Formula & Space group & Case & observed & Theory & Remark & Result \\
\hline
orthorhombic RbTlPdBr4 & No. 47 & - & - & r2SCAN+rVV10 & - & volume 34.6 Å³/atom \\
monoclinic Sc$_{4}$Ag intermetallic & C2/m, monoclinic & - & - & r²SCAN & - & field gradient Vzz (Ag) -4.31 ×10²¹ V/m²; field gradient's asymmetry (Ag) 0.52 \\
rhombohedral CoTeS$_{2}$ & R-3m, rhombohedral & - & - & GGA-PBEsol & - & density of states within about 0.4 eV of the Fermi level 0.482 states/eV per atom; elastic constant C11 133.7 GPa; elastic constant C12 105.4 GPa; elastic constant C13 51.39 GPa; elastic constant C33 208.5 GPa; elastic constant C44 -2.81 GPa \\
tetragonal sodium actinium oxide (NaAcO$_{2}$) & I4$_{1}$/amd, tetragonal & - & - & r²SCAN & - & hole mass (in the ab plane) 0.82 m_e; hole mass (along c) 8.3 m_e \\
NaLi2Mg2SbO6 & C2/m & - & - & HSE & - & theoretical band gap 5.49 eV \\
Co(100) (Fm-3m)/AlN(10-10) (P6$_{3}$mc) junction & - & - & - & r2SCAN+rVV10 & - & shortest distance across 2.05 Å; interface dipole 0.330 eV \\
rhombohedral lanthanum gadolinium nitride (LaGdN$_{2}$) & R-3m, rhombohedral & - & - & r2SCAN shifted to the HSE06 gap & - & theoretical onset above band gap 0.02 eV; onset of direct absorption at 10 per μm 1.08 eV; direct absorption at 589 nm 19 per μm; efficiency of an ideal solar cell 0.5 μm thick by direct absorption 29.6 % \\
tetragonal barium ruthenium rhodium phosphide (BaRuRhP$_{2}$) & I-4m2, tetragonal & neutral B in an interstitial position, 25-atom cell & - & r2SCAN+SOC & - & density of states within about 0.4 eV of the Fermi level 0.301 states/eV per atom \\
orthorhombic bismuth chromium oxide (Bi$_{3}$CrO$_{7}$) & C222$_{1}$, orthorhombic & - & - & r2SCAN+U & - & energy above hull 119 meV/atom; density 8.86 g/cm³; formation energy with spin-orbit coupling -1.332 eV/atom \\
MgAu5Zn6 & Immm & - & - & r²SCAN & - & theoretical band gap 0.00 eV \\
tetragonal yttrium bismuth vanadium oxide (YBiV$_{2}$O$_{8}$) & I-4m2, tetragonal & - & Bi0.5Y0.5VO4 (alloy, I41/amd): band gap = 2.7 eV (diffuse reflectance onset) & DD-r2SCANH with spin-orbit coupling & - & theoretical band gap 4.59 eV \\
ZrTiMn4 & C2/m & - & - & r²SCAN & - & states at the Fermi level 0.52 per eV per atom \\
orthorhombic barium titanium oxide (Ba$_{4}$Ti$_{3}$O$_{10}$) & Fmm2, orthorhombic & - & - & r²SCAN & - & rms displacement along one axis at 0 K (Ba) 0.035 Å; rms displacement along one axis at 0 K (Ti) 0.039 Å; rms displacement along one axis at 0 K (O) 0.058 Å \\
orthorhombic niobium iridium boride (Nb$_{2}$IrB$_{2}$) & Immm, orthorhombic & - & - & r²SCAN & - & bulk modulus 294 GPa \\
zinc-blende InAs & F-43m, cubic & In-on-As antisite defect & - & r2SCAN+rVV10 with HSE06 band edges & - & transition level above valence band (+2/+1) 0.06 eV; transition level below conduction band (+2/+1) 0.37 eV; transition level above valence band (+1/0) 0.34 eV; transition level below conduction band (+1/0) 0.09 eV \\
Sc6SbAs2Te3 & C2/m & - & - & r²SCAN & - & elastic constant (C46) -7.3 GPa \\
rhombohedral radium strontium sulfide (RaSrS$_{2}$) & R-3m, rhombohedral & - & - & r2SCAN+rVV10 & - & electron density of states mass 1.1 m_e; effective density of conduction states at 300 K 2.8e+19 per cm³; distance to the next conduction band 2.87 eV; hole mass 1.1 m_e; hole density of states mass 1.6 m_e; effective density of valence states at 300 K 4.9e+19 per cm³ \\
hexagonal terbium copper tin sulfide (Tb$_{3}$CuSnS$_{7}$) & P6$_{3}$, hexagonal & Nd at the Tb position & - & r2SCAN with HSE06 band edges & further charges may be stable & unpaired electrons outside 4f shells (charge +1) 1; unpaired electrons outside 4f shells (charge 0) 0.00 \\
monoclinic potassium thallium uranium selenide (K$_{2}$TlUSe$_{4}$) & P2/m, monoclinic & - & - & r2SCAN+rVV10 & - & energy above hull 30 meV/atom; cohesive energy 3.90 eV/atom; density 5.60 g/cm³; formation energy with spin-orbit coupling -1.267 eV/atom \\
Sr4AlRuO8 & Cmmm & - & - & r2SCAN and HSE06 & - & static dielectric constant 17.3 \\
orthorhombic Ba2AgN & No. 63 & - & - & r2SCAN+rVV10 & - & colour CIELAB (L*) 74; colour CIELAB (a*) -4; colour CIELAB (b*) 0.00; colour CIELAB (C*) 4 \\
Mn2InTiTe5 & P3 & - & - & r2SCAN+rVV10 & - & formation energy -0.59 eV/atom \\
monoclinic KSbS$_{2}$(11-2) slab & C2/c, monoclinic & - & - & r2SCAN+rVV10 & - & surface energy 0.33 J/m2 \\
monoclinic potassium thallium zinc chloride (KTlZn$_{2}$Cl$_{8}$) & C2/m, monoclinic & - & - & r2SCAN+rVV10 & - & field gradient Vzz (Zn) -5.69 ×10²¹ V/m²; field gradient's asymmetry (Zn) 0.04; quadrupole coupling size (Zn) 16.8 MHz; highest NQR line (Zn) 5.04 MHz \\
cubic SrTiIrIn intermetallic & F-43m, cubic & - & - & N12 & - & volume 19.4 Å³/atom \\
BaScNi4P4 & P4/mmm & - & - & r²SCAN & - & field gradient Vzz (Ba) -8.30 ×10²¹ V/m²; field gradient's asymmetry (Ba) 0.00; quadrupole coupling size (Ba) 47.3 MHz; highest NQR line (Ba) 23.7 MHz; field gradient Vzz (Sc) -0.89 ×10²¹ V/m²; field gradient's asymmetry (Sc) 0.00 \\
orthorhombic TeO$_{2}$ & Fdd2, orthorhombic & - & - & GGA-PBEsol & doubtful: it relaxed to a cell whose proportions differ from the given one's by over 8% & lowest optical phonon at the zone centre (negative if imaginary) 139.4 cm⁻¹ \\
orthorhombic molybdenum manganese phosphide (MoMnP) & Pnma, orthorhombic & - & - & r²SCAN & - & log moment slope with log volume 2.15; hydrostatic bulk modulus 198 GPa \\
orthorhombic palladium boride (Pd$_{3}$B$_{2}$) & Pbcn, orthorhombic & (001)-oriented surface & - & r²SCAN & - & work function 4.62 eV \\
rock-salt ScBi & - & - & - & r²SCAN & - & electron phonon coupling lambda 0.10; three lowest branches share of lambda 35 %; superconducting temperature 0.00 K; superconducting temperature anisotropic 0.00 K; Sommerfeld coefficient with phonon enhancement 0.78 mJ/(K² mol of formula units); states of both spins at Fermi level 0.15 per eV per atom \\
amorphous Si54Al24Y22 oxynitride with 5% N & - & - & - & r2SCAN+rVV10 & a learned potential made the glass & electronic dielectric constant 2.76; static dielectric constant 8.09 \\
Cd4Te3Se & R3m & Se on Cd's site, site 3a at 0 0 0.74 & - & r2SCAN+rVV10 with HSE06 band edges & further charges may be stable & unpaired electrons (charge +1) 1; unpaired electrons (charge 0) 0.00 \\